formula & symmetry & system & functional & remark & highest Γ-point phonon frequency [cm-1] & observed \\
\hline
PdMoSi2 & P4/mmm & - & PET-OMat-S (machine-learned potential) & without LO-TO splitting & 300 & - \\
Zn5Sr & P6/mmm & - & PET-OMAD-S (machine-learned potential) & without LO-TO splitting & 213 & - \\
InScN2 & P3m1 & - & rev-vdW-DF2 & without LO-TO splitting & 557 & - \\
HfBa2Te2Se2 & Pnma & - & r2SCAN+rVV10 & without LO-TO splitting & 272 & - \\
monoclinic sodium metathioantimonite & C2/c & - & r2SCAN+rVV10 & without LO-TO splitting & 311 & - \\
CsTaF6 (caesium hexafluorotantalate) & Ia-3 & - & r2SCAN & without LO-TO splitting & 688 & - \\
Bi2SrS4 & R-3m & - & r2SCAN & without LO-TO splitting & 266 & - \\
Mg2SrSb2 & P-3m1 & - & PBEsol & without LO-TO splitting & 238 & - \\
wurtzite zinc telluride & P63mc & - & PBEsol & without LO-TO splitting & 184 & ZnTe (zinc blende, F-43m): highest zone-centre phonon = 177 cm⁻¹ (single crystal, 300 K, off-resonance Raman) \\
Al2GaP2As & I-4m2 & - & SCAN & without LO-TO splitting & 450 & - \\
K2NaAlF6 (dipotassium sodium aluminum hexafluoride) & Fm-3m & - & r2SCAN & without LO-TO splitting & 590 & highest zone-centre phonon = 590 cm⁻¹ (infrared band) \\
Al3P2Sb & I-4m2 & +1.6% biaxial strain in the (001) plane & PBEsol & without LO-TO splitting & 399 & - \\
InGaN2 & P3m1 & - & PET-OMat-S (machine-learned potential) & without LO-TO splitting & 622 & - \\
damiaoite (In2Pt) & - & - & PBEsol & without LO-TO splitting & 139 & - \\
TaWMoC2 & R3m & - & r2SCAN & without LO-TO splitting & 646 & - \\
Heusler GaNi2Ta & - & - & PBEsol & without LO-TO splitting & 198 & - \\
hexagonal LiSrPO4 & P63 & - & r2SCAN+rVV10 & without LO-TO splitting & 1130 & - \\
FeSe2 (iron diselenide) & Pa-3 & - & PET-OMAD-S (machine-learned potential) & without LO-TO splitting & 303 & - \\
tetragonal trizinc diphosphide & - & - & PBE & without LO-TO splitting & 342 & highest zone-centre phonon = 362 cm⁻¹ (Raman scattering) \\
tetragonal barium yttrium tantalate & - & - & r2SCAN & without LO-TO splitting & 815 & - \\
Hg2ZnCdTe4 & P-42m & +3% uniaxial strain along [001] & PBEsol & without LO-TO splitting & 168 & - \\
Ga2AlP3 & I-4m2 & - & PBEsol & without LO-TO splitting & 444 & - \\
AlB2-type titanium diboride & P6/mmm & - & PBEsol & without LO-TO splitting & 900 & - \\
Cd2AsCl & P3m1 & - & PET-OMat-S (machine-learned potential) & without LO-TO splitting & 202 & - \\
Cs2NiF6 (caesium hexafluoronickelate(IV)) & Fm-3m & - & PBEsol & without LO-TO splitting & 628 & - \\
naquite (iron monosilicide) & - & at 16 GPa & PET-OMAD-S (machine-learned potential) & without LO-TO splitting & 516 & FeSi (cubic, P213) at ambient pressure: highest zone-centre phonon = 466 cm⁻¹ (single crystal, 20 K, infrared reflectivity with Kramers-Kronig analysis) \\
AgCuAl & P3m1 & - & EAM (force field) & without LO-TO splitting & 260 & - \\
Ga3AlSb4 & P-4m2 & - & PET-OMAD-S (machine-learned potential) & without LO-TO splitting & 326 & - \\
LuBiB2O6 & R-3 & - & r2SCAN & without LO-TO splitting & 1244 & - \\
Mo2TiNb & Fm-3m & - & PBEsol & without LO-TO splitting & 274 & - \\
Mo2Ti & I4/mmm & - & PBEsol & without LO-TO splitting & 264 & - \\
PdCoGe2 & P21 & - & SevenNet-l3i5 (machine-learned potential) & without LO-TO splitting & 257 & - \\